hexagonal BeKSb (P6$_3$/mmc), temperature: 300, grain: 50 by Boltzmann equation in PET-MAD, on a structure that the potential relaxed and DFT didn't => mean LTC at 300 K (phonon Boltzmann equation, machine-learned force field) 8.31 W/(m K), lattice thermal conductivity (LTC) along the highest-LTC direction, MLFF-based BTE, 300 K 11.45 W/(m K), lowest principal lattice thermal conductivity (LTC) at 300 K from a phonon BTE calculation with a machine learning potential (MLP) 2.01 W/(m K), ratio of κ$_L$ along the most conductive direction to that along the least conductive at 300 K (Boltzmann transport, ML interatomic potential) 5.70, isotropic average of κ$_l$ at 300 K in the absence of isotopic disorder (MLFF-based Boltzmann transport calculation) 8.44 W/(m K), MLIP-BTE average phonon linewidth normalized by frequency at 300 K 0.9 %
monoclinic NaSbP$_2$Se$_6$ (P2$_1$) by DFT-r2SCAN => optical dielectric constant 7.73
rhombohedral VSnTlO$_4$ (R3m) by the Bethe-Salpeter equation (on r²SCAN's bands) => E$_b$^BSE (lowest singlet exciton) 0.743 eV, energy separation from S$_1$ to the first bright excitonic state 0.000 meV, total oscillator strength density of the lowest-lying bright exciton 3.06 per nm³, oscillator strength of the first bright exciton along its strongest polarization direction 4.6 per nm³, ΔE$_{ST}$ 232.1 meV
trigonal GaCaSiH (P3m1) by PBEsol on HSE06 bands + spin-orbit coupling => mean mobility of electrons over crystal directions at 300 K 289.5 cm²/Vs, 300 K electron mobility parallel to the basal plane 351.6 cm²/Vs, c-axis electron mobility μ$_n$ (300 K) 165.2 cm²/Vs, average electron mobility μ$_e$ parallel to the strain plane at 300 K 351.6 cm²/Vs, mobility of electrons along the normal to the strained plane at T = 300 K 165.2 cm²/Vs, μ$_h$ (300 K, directional average) 421.9 cm²/Vs
LiGaH4 (I41) by DFT-r2SCAN => mass density 2.03 g/cm3, formation energy with respect to competing phases 42 meV per atom, cohesive energy (E$_{coh}$) 2.41 eV atom⁻¹
cubic CaF$_2$, ε$_{biax}$ = -2% in the (001) plane by PBE+D3(BJ) => cell volume per atom 13.3 Å3/atom [experiment: unstrained CaF2 (Fm-3m): volume 13.59 Å³/atom (diffraction)]
trigonal Sn$_2$CuPd (P$\bar{3}$m1) by MACE-MPA-0 (machine-learned potential) (remark: without LO-TO splitting) => highest phonon wavenumber at q = 0 (without LO–TO splitting) 198 cm^-1
C15 HfZn2 (Fd-3m), +0.8% biaxial strain in the (001) plane by DFT-PBEsol => mean density of states in a window of roughly ±0.2 eV centred on E$_F$ 1.127 states/eV per atom, direction-averaged ω$_p$ 3.920 eV, bare in-plane plasma frequency ω$_p$,ab 4.008 eV, bare c-axis plasma frequency ω$_p$,c 3.740 eV, direction-averaged ρλ 9.347 10⁻¹⁶ Ω m², ρλ perpendicular to the c-axis 8.713 10⁻¹⁶ Ω m²
sphalerite (ZnS), 12 GPa by AM05 => directional harmonic mean hole mass ⟨1/m$_h$*⟩⁻¹ 0.371 m0 [experiment: ZnS (zincblende, F-43m) at ambient pressure: hole mass 0.59 m_e (300 K)]
rutile GeO$_2$, (001) surface plane, thickness t = 7.2 Å by DFT-HSE06 => surface ionisation energy 8.35 eV
rhombohedral B$_2$AsSb (R3m), uniaxial strain ε = -1.5% along [0001] by DFT-r2SCAN => cell volume per atom 15.8 Å3/atom
NbWCO (Pmma) by DFT-r2SCAN => E$_f$ -0.70 eV atom⁻¹